DFT results

monoclinic AmO2H2Cl [P21/m] / HSE06 / theoretical band gap: 3.37 eV
rhombohedral WBi6O12 [R-3], sheared by +1.5% between the [1-100] and [11-20] axes / GGA-PBEsol / theoretical band gap: 2.17 eV
rhombohedral Al2Co3Mo3 [R32], (10-10) face, film 8.0 angstroms in thickness / HSE06 / theoretical band gap: 0.00 eV
Sr2Au3Ga4Si2 [Cmmm] / r²SCAN / theoretical band gap: 0.00 eV
perovskite LuGaO3 [Pnma], (100) surface, 11.0 Å film / r²SCAN / theoretical band gap: 3.14 eV
orthorhombic AuLa2Si [Amm2] / r²SCAN / theoretical band gap: 0.00 eV
Sc10Ge3Si3 [P-62m] / r²SCAN / theoretical band gap: 0.00 eV
tetragonal Be3ZnO4 [I-42m] / HSE06 / theoretical band gap: 6.37 eV
tetragonal BiSn2Ba [P4/mmm] / r2SCAN+rVV10 / theoretical band gap: 0.00 eV
Li2MoOF5 [Cm] / HSE06 / theoretical band gap: 3.32 eV
monoclinic Mg5LaSb9Se9S11 [Cm] / r²SCAN / theoretical band gap: 1.63 eV
monoclinic Mg2Ca2Sr2Sb3As [Cm] / HISS / theoretical band gap: 1.59 eV
LaSc0.5V0.5O3 [Pnma], configurationally random alloy / HSE06 / theoretical band gap: 2.72 eV
monoclinic Ga2NaKI4 [P2/m] / HSE06 / theoretical band gap: 3.16 eV
LaAuO2 [P63/mmc] / HSE06 / theoretical band gap: 3.74 eV
trigonal diiron silicide (Fe2Si) [P-3m1], sheared by +0.75% between the [0001] and [11-20] axes / HSE12s / theoretical band gap: 0.00 eV
trigonal Bi2Ag2SrBa [P-3m1] / r2SCAN+rVV10 / theoretical band gap: 0.00 eV
CdZnTe2 [I-42d] / HSE06 / theoretical band gap: 1.88 eV
rhombohedral aluminum monotelluride (AlTe) [R3m], pressurized to 1.5 GPa / B3LYP / theoretical band gap: 1.85 eV
monoclinic AuCs4I2Br [P2/m] / r2SCAN+rVV10 / theoretical band gap: 3.67 eV
trigonal K2CsSb2Br9 [P-3m1] / HSE06 / theoretical band gap: 2.28 eV
monoclinic rhodium germanide (RhGe) [P21/c] / r²SCAN / theoretical band gap: 0.00 eV; vs expt.: RhGe (P213): band gap 0 eV (metallic, no gap)
MgZn3Te4 [P-43m] / TASK / theoretical band gap: 2.71 eV; vs expt.: MgZn3Te4 (alloy, F-43m): band gap 2.4 eV (UV-vis-NIR transmittance)
hexagonal PbAgEr [P-62m] / r²SCAN (remark: 4f levels left out) / theoretical band gap: 0.00 eV
monoclinic Al3GaSb4 [Pm] / LDA / theoretical band gap: 0.53 eV
triclinic Ag3InI6O18 [P-1] / HSE06 / theoretical band gap: 3.70 eV
monoclinic Ti2B [C2/m] / mBEEF / theoretical band gap: 0.00 eV
C3H6O2 [Pnma] / HSE06 / theoretical band gap: 5.65 eV
orthorhombic ReNbS2Te2 [Imm2], (1 1 0) face, film 15.3 angstroms in thickness / HSE06 / theoretical band gap: 0.00 eV
La0.625Y0.375ScO3 [Pnma], random alloy / HSE06 / theoretical band gap: 5.95 eV
triclinic C28H32B2N8O2S4U [P-1] / HSE06 / theoretical band gap: 2.74 eV
triclinic CrGd6Si2S14 [P1] / r²SCAN / theoretical band gap: 0.55 eV